Simulation summary

| Compound | Symmetry | Case | Functional | Remark | Result | experiment |
|---|---|---|---|---|---|---|
| Fe3CoPd2 | P4/mmm | on the lattice of Fe3CoNi2 | r2SCAN meta-GGA | doubtful | lowest optical phonon at the zone centre (negative if imaginary) 90.07 cm⁻¹ | - |
| I4 Li2 Mg1 | P-1, No. 2 | - | r2SCAN meta-GGA | - | mean electron effective mass 0.40 m_e | - |
| In1 Se2 Tl1 | I4/mcm, No. 140 | - | HSE06+D3 | - | computed band gap 0.93 eV | band gap 1.21 eV (single crystal, indirect) |
| C7H2ClF3O2 | P21/c, No. 14 | - | r²SCAN+rVV10 | - | electron density of states mass 2.3 m_e; effective density of conduction states at 300 K 8.8e+19 per cm³; distance to the next conduction band 0.00 eV; hole mass 2.6 m_e; hole density of states mass 5.2 m_e; effective density of valence states at 300 K 2.9e+20 per cm³ | - |
| Ca4 Ge4 O20 Ti3 Zr1 | P-1, No. 2 | - | r2SCAN meta-GGA | - | elastic constant (C44) 78.0 GPa; elastic constant (C55) 65.2 GPa; elastic constant (C66) 79.3 GPa; elastic constant (C14) -8.4 GPa; elastic constant (C15) 38.8 GPa; elastic constant (C16) 15.8 GPa | - |
| Cr2 O4 Sr1 | Pnma, No. 62 | - | r²SCAN+U | - | volume 11.0 Å³/atom | Cr2 O4 Sr1 (Pmmn): volume 12.51 Å³/atom (diffraction) |
| Ni1 O6 Pb2 W1 | Fm-3m, No. 225 | - | r²SCAN+U | - | gap slope with pressure -6.4 meV/GPa; computed gap slope with log volume 1.02 eV; log moment slope with log volume -0.02; hydrostatic bulk modulus 159 GPa | - |
| Ga3 Mg1 Sr1 | Cmcm, No. 63 | - | r2SCAN meta-GGA | - | formation energy -0.40 eV/atom | - |
| Br5 K2 Pr1 | Pnma, No. 62 | at a temperature of 300 K | r²SCAN+rVV10 | - | frequency below which heat is carried (50%) 24 cm-1; frequency below which heat is carried (90%) 85 cm-1 | - |
| Al2 Ga1 P3 | Imm2, No. 44 | +2% [100] uniaxial strain | DFT (PBEsol) | - | lowest optical phonon at the zone centre (negative if imaginary) 111.5 cm⁻¹; mean electronic relative permittivity 9.091; mean lattice thermal conductivity at 300 K 37.93 W/(m K); mean lattice thermal conductivity at 300 K with a single isotope of each element 38.73 W/(m K); long-wavelength refractive index (mean over directions) 3.015 | - |
| Li2 Se3 Sn1 | Cc, No. 9 | Se interstitial (Se_{i}) | r²SCAN+rVV10 with HSE06 band edges | - | transition level above valence band (+2/+1) 0.55 eV; transition level below conduction band (+2/+1) 1.66 eV; transition level above valence band (+1/0) 0.78 eV; transition level below conduction band (+1/0) 1.43 eV; transition level above valence band (0/-2) 2.13 eV; transition level below conduction band (0/-2) 0.07 eV | - |
| Al2 P1 Sb1 | P-4m2, No. 115 | mobile holes (h⁺) | HSE06 + SOC | - | highest power factor over relaxation time (300 K) 14 ×10¹⁰ W/(m K² s); highest power factor over relaxation time (600 K) 50 ×10¹⁰ W/(m K² s); highest power factor over relaxation time (900 K) 90 ×10¹⁰ W/(m K² s) | - |
| SrCu16Be7Ge7SiSe32 | P-42m | - | HSE06 hybrid DFT | - | net magnetic moment 0.00 μB/atom | - |
| Ba1 Cu1 S2 Se1 Y1 | Cmcm, No. 63 | - | r2SCAN meta-GGA | - | electron Frohlich coupling 1.90; electron polaron binding 52 meV; electron polaron mass 0.98 m_e; hole Frohlich coupling 2.09; hole polaron binding 57 meV; hole polaron mass 1.2 m_e | - |
| K1 Na1 Se3 Zr1 | C2/c, No. 15 | - | HSE06 hybrid DFT | - | computed least direct gap 2.43 eV; computed band gap with spin-orbit coupling 2.19 eV | - |
| Cu1 Ge1 Tm1 | P63/mmc, No. 194 | CB electrons | HSE06 hybrid DFT | - | highest power factor over relaxation time (300 K) 2.7 ×10¹⁰ W/(m K² s); highest power factor over relaxation time (600 K) 11 ×10¹⁰ W/(m K² s); highest power factor over relaxation time (900 K) 22 ×10¹⁰ W/(m K² s) | - |